First-principles data

Q: What does r2SCAN give for InRh$_{2}$Zr (space group I4/mmm, tetragonal)?
A: The plasma energy is 4.5 eV, the root mean square Fermi speed is 0.67 ×10⁶ m/s, the states of both spins at Fermi level is 0.29 per eV per atom, the electron phonon coupling lambda is 0.21, the transport electron phonon coupling is 0.26 and the phonon energy below which half of the transport coupling lies is 14 meV.

Q: What does LMBJ give for Cd$_{2}$O$_{3}$Zn (space group Cc, monoclinic)?
A: The electron effective mass is 0.29 electron masses.

Task: estimate the PBEsol result for C$_{8}$Sc$_{15}$V (space group P3m1, trigonal).
Answer: density 3.34 g/cm³, energy above competing phases 63 meV/atom and states at Fermi level 0.86 per eV per atom

Q: What does r2SCAN give for Pt$_{2}$SbSe$_{3}$ (space group P$\bar{3}$m1, trigonal)?
A: The electrons per atom (filled shells, Se 4p) is 4.3 and the band centre from the Fermi level (filled shells, Se 4p) is -4.13 eV.

Task: estimate the r2SCAN result for BaO$_{14}$P$_{4}$Sc$_{2}$ (space group P$\bar{1}$, triclinic).
Answer: distance to the next valence band 0.00 eV

Task: estimate the EAM (force field) result for Ag$_{2}$Cu (space group P6$_{3}$/mmc, hexagonal).
Answer: volume 16 Å³ per atom

Task: estimate the r2SCAN+rVV10 result for orthorhombic SrHfO$_{3}$ (010) grown on rhombohedral CuGaO$_{2}$ (01$\bar{1}$2).
Answer: work of separation 1.68 J/m², shortest distance across 1.97 Å and interface dipole -1.45 eV

Q: What does PBEsol give for H$_{2}$HfTe (space group Pmn2$_{1}$, orthorhombic)?
A: The lowest optical phonon at the zone centre (negative if imaginary) is 83.16 cm⁻¹.

Task: estimate the r2SCAN result for LiNbO3-type MgTiO3 (space group R3c).
Answer: formation energy -3.2 eV per atom
Experiment gives MgTiO3 (R-3) a formation enthalpy of -1570 kJ/mol (298 K, Kubaschewski's thermochemical tables).

Task: estimate the MACE-MPA-0 (machine-learned potential) result for PbIn2O4 (space group Fd-3m).
Answer: lowest optical phonon at the zone centre (negative if imaginary) 84.79 cm⁻¹

Task: estimate the r2SCAN+rVV10 result for Bi$_{4}$Pd$_{3}$Rh$_{2}$ (space group P2$_{1}$/m, monoclinic).
Answer: density 12.37 g/cm³, energy above competing phases 29 meV/atom, cohesive energy 4.13 eV/atom and states at Fermi level 0.49 per eV per atom

Q: What does r2SCAN+U give for Cu$_{3}$Ni$_{4}$O$_{12}$Zr (space group Im$\bar{3}$, cubic)?
A: The plasma frequency is 1.70 eV, the rms Fermi velocity is 2.51 ×10⁵ m/s, the resistivity times mean free path is 48.0 ×10⁻¹⁶ Ω m² and the spin polarisation of current is 100 %.

Task: estimate the r2SCAN result for amorphous Al$_{16.2}$Ca$_{10.7}$Ge$_{8.3}$Si$_{4.4}$O$_{60.4}$ (remark: a learned potential made the glass).
Answer: static dielectric constant 9.046

Q: What does HSE06 give for a substitutional P dopant adjacent to interstitial Ni in diamond cubic Si (space group Fd$\bar{3}$m, cubic)?
A: The transition level above valence band (+1/0) is 1.12 eV and the transition level below conduction band (+1/0) is 0.03 eV.

Q: What does mTASK give for F$_{2}$OTh (space group Pmmn, orthorhombic)?
A: The theoretical smallest direct gap is 5.740 eV.

Q: What does r2SCAN give for BaMgO$_{6}$SrTe (space group F$\bar{4}$3m, cubic) (remark: signs depend on the cell's orientation)?
A: The electrons' part of the Pockels coefficient (r41) is 0.12 pm/V.